First-principles data

## Sm4Si2O7S3 in I41/amd
DFT-HSE06 results
remark: 4f moments left out
magnetic moment: 0.00 μB per atom

## B1 F1 S1 in Amm2, orthorhombic
r2SCAN+rVV10 results
C44: 2.6 GPa
C55: 8.2 GPa
C66: 2.8 GPa

## Cu1 Ga1 Se4 Si1(110) in I$\bar{4}$, tetragonal, terminated by SiSe$_{2}$ over CuGaSe$_{2}$, from the bulk band edges
DFT-r2SCAN results
surface electron affinity (EA): 3.88 eV

## Dy6Mn23 in Fm-3m
DFT-r2SCAN results
bulk modulus: 68 GPa

## ordered TaSnS$_{3.5}$Se$_{0.5}$ in P3m1, trigonal, at 1 GPa
rVV10 results
average DOS within approximately ±0.4 eV of the Fermi level: 0.342 states/eV per atom

## Na2LiY3Se6 in C2/m
r2SCAN+rVV10 results
one-dimensional rms displacement of Na atoms at 298 K: 0.129 angstrom
one-dimensional rms displacement of Li atoms at 298 K: 0.242 angstrom
one-dimensional rms displacement of Y atoms at 298 K: 0.093 angstrom
one-dimensional rms displacement of Se atoms at 298 K: 0.094 angstrom

## Ag1 Cl4 Cs5 in I4/mmm, tetragonal
DFT-HSE06 results
a-axis length: 5.072 angstrom
cell length c: 35.88 angstrom
crystallographic density D$_{x}$: 3.290 g cm⁻³
nearest-neighbor distance averaged over all atoms: 3.508 angstrom
minimum first-shell distance around Ag: 3.586 angstrom
longest Ag bond length in the first coordination shell: 3.772 angstrom

## S2 Sn2 Ta1 in P6$_{3}$/mmc, hexagonal
r2SCAN+rVV10 results
partial DOS of Sn 5s states at E$_{F}$ per eV and Sn atom: 0.047
partial DOS of Sn 5p states at E$_{F}$ per eV and Sn atom: 0.27
partial DOS of Ta 5d states at E$_{F}$ per eV and Ta atom: 0.85
partial DOS of S 3p states at E$_{F}$ per eV and S atom: 0.11

## O5 Se1 Ta1 in P1, triclinic
DFT-r2SCAN results
remark: signs depend on the cell's orientation
SHG coefficient d$_{23}$: -0.90 pm/V
SHG coefficient d$_{32}$: -0.48 pm/V
SHG coefficient d$_{14}$: -0.26 pm/V
SHG coefficient d$_{33}$: 0.12 pm/V

## Y2Ni4AgGe3 in P-4m2
DFT-r2SCAN results
ε′(633 nm): -4.6
absorptive part ε$_{2}$ of the complex permittivity for 633 nm light: 17

## NaSbF6 in Fm-3m
r2SCAN+SOC results
cell volume per atom: 17.6 Å³ per atom
observed: volume 17.13 Å³/atom (diffraction)

## C13H8BrClFNO in P-1
r2SCAN+rVV10 results
⟨V$_{Bader}$⟩(C): 9.7 Å³
⟨V$_{Bader}$⟩(H): 5.9 Å³
⟨V$_{Bader}$⟩(O): 16.5 Å³
⟨V$_{Bader}$⟩(N): 14.2 Å³
⟨V$_{Bader}$⟩(Br): 36.8 Å³
⟨V$_{Bader}$⟩(Cl): 30.6 Å³

## Al1 Ga1 O6 Zn3 in R3m, rhombohedral
DFT-PBEsol results
enthalpy of formation: -1.87 eV per atom

## La4YMg2 in R-3m
DFT-r2SCAN results
ρ × λ (worst axis): 28.3 ×10⁻¹⁶ Ω m²

## inverse spinel NiCo$_{2}$O$_{4}$ in Imma, orthorhombic
r2SCAN+U results
C44: 93.2 GPa
C55: 95.4 GPa
C66: -0.4 GPa

## LiMgIrIn in F-43m, spin-orbit: if heavy
the bands' velocities (r2SCAN, with PBEsol's spin-orbit correction) results
intraband plasma energy at the r2SCAN level: 6.35 eV

## Cu1 Ga2 Li4 Zn1 in P$\bar{4}$m2, tetragonal
DFT-r2SCAN results
CIE 1976 lightness: 94
a* (CIELAB colour): -15
CIELAB yellow-blue coordinate b*: 55
chroma C*: 57

## Ca1 Nb1 O6 Sr2 in C2/m, monoclinic
DFT-r2SCAN results
cell volume per atom: 14.4 Å³ per atom

## 1L Bi$_{2}$Se$_{3}$ contacted by Os (0001)
r2SCAN+rVV10 with HSE06 band edges results
remark: the sheet didn't stay whole; this method failed a lab check: a barrier's change between two contacts, against spectra
hole barrier height: 1.237 eV

## Br6 Cd1 Pb2 in P$\bar{3}$, trigonal
r2SCAN+rVV10 shifted to the HSE06 gap results
static refractive index n(0): 2.18
high-frequency dielectric constant: 4.77
index of refraction n for 589 nm light: 2.28
long-wavelength birefringence: 0.091
birefringence Δn at 589 nm: 0.105
V-number: 17

## Ba2 Mg1 O6 Sb1 in Fm$\bar{3}$m, cubic
DFT-r2SCAN results
highest zero-field quadrupole resonance frequency of the O nuclei: 1.10 MHz

## Hg1 Se3 Zn2 in Cc, monoclinic
r2SCAN's bands fitted to HSE06's (with spin-orbit coupling) results
E$_{g}$ used (HSE06+SOC): 1.27 eV

## GaP (100) covered by MoSi$_{2}$
r2SCAN with HSE06 band edges results
remark: this method failed a lab check: a barrier's change between two contacts on one III–V crystal; this method failed a lab check: a barrier's change between two nitrides or other such compounds on Si or Ge
electron barrier height: 1.04 eV
hole barrier height: 1.20 eV

## Cs1 Cu1 O8 Ru2 in R$\bar{3}$, rhombohedral
r2SCAN+U results
partial DOS of Cu 3d states at E$_{F}$ per eV and Cu atom: 0.17
partial DOS of Ru 4d states at E$_{F}$ per eV and Ru atom: 0.71
partial DOS of O 2p states at E$_{F}$ per eV and O atom: 0.29